Simulation summary

| compound | space group | system | experiment | functional | remark | result |
|---|---|---|---|---|---|---|
| Zr₃V₃SiAs₂ | P-62m, no. 189 | keeping the Zr₃Ti₃SiAs₂ lattice | - | PBEsol+DMFT | - | Sommerfeld coefficient 100.80 mJ/(mol K²) |
| Mg₄PtAu₃Sb₄ | P-43m, no. 215 | - | - | PET-OMAD-S (machine-learned potential) | - | coefficient of linear expansion at 300 K averaged over the three principal axes 14.32 ppm/°C; mean Gruneisen parameter ⟨γ⟩ (300 K) 1.881; C_p at 300 K 293.4 J/(mol K); entropy at 298.15 K 463.8 J/(mol K) |
| TiRh₅ | Cmmm, no. 65 | - | - | PBEsol+DMFT | - | Sommerfeld coefficient 19.050 mJ/(mol K²) |
| SrCaZn | P4/mmm | - | - | r2SCAN | - | energy above the convex hull 31 meV atom⁻¹; cohesive energy (E_coh) 1.92 eV per atom; D(E_F) 0.76 per eV per atom; bare linear specific-heat coefficient γ_b 5.37 mJ/(mol K²); density 3.17 g cm⁻³ |
| Ni₅SnSe₂ | I4/mmm, no. 139 | - | - | r2SCAN+rVV10 | - | energy above the convex hull 0.0 meV atom⁻¹; cohesive energy (E_coh) 4.46 eV per atom; D(E_F) 0.41 per eV per atom; bare linear specific-heat coefficient γ_b 7.76 mJ/(mol K²); density 7.78 g cm⁻³; ΔH_f (incl. SOC) -0.282 eV per atom |
| V4CrAl | C2/m | - | - | r2SCAN | - | energy above the convex hull 107 meV atom⁻¹; cohesive energy (E_coh) 4.37 eV per atom; D(E_F) 0.72 per eV per atom; bare linear specific-heat coefficient γ_b 10.20 mJ/(mol K²); density 5.74 g cm⁻³ |
| ScFeSi | P4/nmm, no. 129 | (100) face, d_slab = 5.8 Å | - | PBEsol+DMFT | - | Sommerfeld coefficient 13.788 mJ/(mol K²) |
| MoNiPt₂ | Pmmn, no. 59 | - | - | r2SCAN | - | energy above the convex hull 10 meV atom⁻¹; cohesive energy (E_coh) 5.69 eV per atom; D(E_F) 0.89 per eV per atom; bare linear specific-heat coefficient γ_b 8.36 mJ/(mol K²); density 16.09 g cm⁻³; ΔH_f (incl. SOC) -0.274 eV per atom |
| MnGa₂S₄ | P-42m, no. 111 | - | - | r2SCAN | - | vibrational entropy S_vib at T = 50 K 19.6 J/(mol K); vibrational entropy S_vib at T = 100 K 61.6 J/(mol K); vibrational entropy S_vib at T = 200 K 140.0 J/(mol K); vibrational entropy S_vib at T = 298 K 198.8 J/(mol K); vibrational entropy S_vib at T = 600 K 313.6 J/(mol K); vibrational entropy S_vib at T = 1000 K 401.1 J/(mol K) |
| Ni₆RhPt | P4/mmm, no. 123 | - | - | r2SCAN | - | energy above the convex hull 7 meV atom⁻¹; cohesive energy (E_coh) 4.92 eV per atom; D(E_F) 1.17 per eV per atom; bare linear specific-heat coefficient γ_b 22.16 mJ/(mol K²); density 11.51 g cm⁻³; ΔH_f (incl. SOC) -0.037 eV per atom |
| LaRhPF | P4/nmm, no. 129 | (100) face, d_slab = 9.7 Å | - | PBEsol+DMFT | - | Sommerfeld coefficient 5.092 mJ/(mol K²) |
| MoRh₂Ir | Amm2, no. 38 | - | - | r2SCAN | - | energy above the convex hull 0.0 meV atom⁻¹; cohesive energy (E_coh) 6.21 eV per atom; D(E_F) 0.73 per eV per atom; bare linear specific-heat coefficient γ_b 6.92 mJ/(mol K²); density 14.52 g cm⁻³; ΔH_f (incl. SOC) -0.304 eV per atom |
| Cu₃TaTeSe₂S | Cm, no. 8 | - | - | r2SCAN | - | C_v(50 K) 68.0 J/(mol K); C_v(100 K) 132.0 J/(mol K); C_v(200 K) 176.0 J/(mol K); C_v(298 K) 188.0 J/(mol K); C_v(600 K) 196.8 J/(mol K); C_v(1000 K) 198.4 J/(mol K) |
| Ti₆PtGa | Pm-3, no. 200 | - | - | PBEsol+DMFT | - | Sommerfeld coefficient 31.712 mJ/(mol K²) |
| a-C:H (40 at.% H, density 2.467 g/cm³) | - | - | - | r2SCAN+rVV10 | a learned potential made the glass; the glass is under strong stress | vibrational entropy S_vib at 300 K 0.397 k_B per atom; zero-point energy 240 meV atom⁻¹ |
| SrPt3Ge2 | P63/mmc | - | - | r2SCAN | - | energy above the convex hull 50 meV atom⁻¹; cohesive energy (E_coh) 5.16 eV per atom; D(E_F) 0.37 per eV per atom; bare linear specific-heat coefficient γ_b 5.22 mJ/(mol K²); density 11.71 g cm⁻³; ΔH_f (incl. SOC) -0.701 eV per atom |
| ScHfRuCo | F-43m | - | - | PBEsol+DMFT | - | Sommerfeld coefficient 4.872 mJ/(mol K²) |
| Mn₂SiO₄ | Pnma, no. 62 | - | heat capacity = 128.5 J/(mol K) (olivine, 298 K) | r2SCAN+U, quasi-harmonic to first order, at constant pressure, with the electrons' part, if any | - | heat capacity at constant pressure at 300 K (r2SCAN+U) 128.8 J/(mol K) |
| Ba₂NiAuN | P4/mmm, no. 123 | - | - | r2SCAN | - | energy above the convex hull 32 meV atom⁻¹; cohesive energy (E_coh) 4.02 eV per atom; D(E_F) 0.44 per eV per atom; bare linear specific-heat coefficient γ_b 5.25 mJ/(mol K²); density 7.64 g cm⁻³; ΔH_f (incl. SOC) -0.628 eV per atom |
| Ti₂GeO₅ | Imma, no. 74 | - | - | PET-MAD, harmonic, on a structure that the potential relaxed and DFT didn't | - | MLIP ratio of the top to the bottom of the first phonon gap (1 if gapless) 1; MLIP zero-point energy E_ZPE 68.6 meV atom⁻¹; S_vib (298 K, MLIP) 145.6 J/(mol K) |
| Na₄RuO₄ | I4/m, no. 87 | - | - | harmonic phonons (r2SCAN, with PBEsol+U's Born charges) | - | largest imaginary phonon frequency (r2SCAN, given as negative, 0 if none) 0 1/cm; phonon cutoff frequency from r2SCAN 702 1/cm; average phonon frequency (r2SCAN) 293 1/cm; ω_upper/ω_lower of the lowest phonon gap (r2SCAN, 1 if none) 1.06; r2SCAN ZPE 54.4 meV atom⁻¹; lattice vibrational entropy (r2SCAN, T = 298 K) 204.3 J/(mol K) |
| Pd₅AgSi | P4/mmm, no. 123 | - | - | r2SCAN | - | energy above the convex hull 21 meV atom⁻¹; cohesive energy (E_coh) 4.36 eV per atom; D(E_F) 0.34 per eV per atom; bare linear specific-heat coefficient γ_b 5.60 mJ/(mol K²); density 10.29 g cm⁻³ |
| NiSe₂ | P-3m1, no. 164 | - | NiSe2 (Pa-3): Sommerfeld coefficient = 8.49 mJ/(mol K²) (by heat capacity) | PBEsol+DMFT | - | Sommerfeld coefficient 3.462 mJ/(mol K²) |
| TaRuSi | P-62m, no. 189 | - | TaRuSi (Ima2): Sommerfeld coefficient = 7.86 mJ/(mol K²) (at low temperatures, from the heat capacity, on a polycrystal) | r2SCAN | - | energy above the convex hull 31 meV atom⁻¹; cohesive energy (E_coh) 6.99 eV per atom; D(E_F) 0.72 per eV per atom; bare linear specific-heat coefficient γ_b 5.07 mJ/(mol K²); density 11.78 g cm⁻³; ΔH_f (incl. SOC) -0.680 eV per atom |
| Sm2TiO5 | Pnma | - | - | r2SCAN | - | vibrational entropy S_vib at T = 50 K 10.4 J/(mol K); vibrational entropy S_vib at T = 100 K 40.0 J/(mol K); vibrational entropy S_vib at T = 200 K 105.6 J/(mol K); vibrational entropy S_vib at T = 298 K 162.4 J/(mol K); vibrational entropy S_vib at T = 600 K 283.2 J/(mol K); vibrational entropy S_vib at T = 1000 K 380.8 J/(mol K) |
| Ti₄AlGaO₂ | P-6m2, no. 187 | (1,1) superlattice | - | PBEsol+DMFT | - | Sommerfeld coefficient 15.232 mJ/(mol K²) |
| SrIrIn₃ | P2₁/m, no. 11 | - | - | r2SCAN | - | energy above the convex hull 49 meV atom⁻¹; cohesive energy (E_coh) 3.67 eV per atom; D(E_F) 0.44 per eV per atom; bare linear specific-heat coefficient γ_b 5.20 mJ/(mol K²); density 8.33 g cm⁻³; ΔH_f (incl. SOC) -0.446 eV per atom |
| Sc₄ZnC₂Bi | P-6m2, no. 187 | - | - | r2SCAN | - | energy above the convex hull 80 meV atom⁻¹; cohesive energy (E_coh) 4.99 eV per atom; D(E_F) 0.43 per eV per atom; bare linear specific-heat coefficient γ_b 8.08 mJ/(mol K²); density 5.54 g cm⁻³; ΔH_f (incl. SOC) -0.600 eV per atom |
| SrCo₃As₂ | P-1, no. 2 | - | - | r2SCAN | - | energy above the convex hull 95 meV atom⁻¹; cohesive energy (E_coh) 4.03 eV per atom; D(E_F) 0.43 per eV per atom; bare linear specific-heat coefficient γ_b 6.12 mJ/(mol K²); density 6.67 g cm⁻³ |
| LaAg₈Ga₄ | I4/mmm, no. 139 | - | - | r2SCAN | - | energy above the convex hull 55 meV atom⁻¹; cohesive energy (E_coh) 3.11 eV per atom; D(E_F) 0.33 per eV per atom; bare linear specific-heat coefficient γ_b 10.3 mJ/(mol K²); density 9.02 g cm⁻³ |
| a-Ti₂₉.₉Sc₄.₁O₆₆ | - | - | - | r2SCAN+rVV10 | a learned potential made the glass | vibrational entropy S_vib at 300 K 2.04 k_B per atom; zero-point energy 74.3 meV atom⁻¹ |
| iron-molybdenum-aluminum-boron metallic glass (67 at.% Fe, 10 at.% Mo, 8 at.% Al and 15 at.% B) | - | - | - | r2SCAN | a learned potential made the glass | vibrational entropy S_vib at 300 K 3.18 k_B per atom; zero-point energy 45.4 meV atom⁻¹ |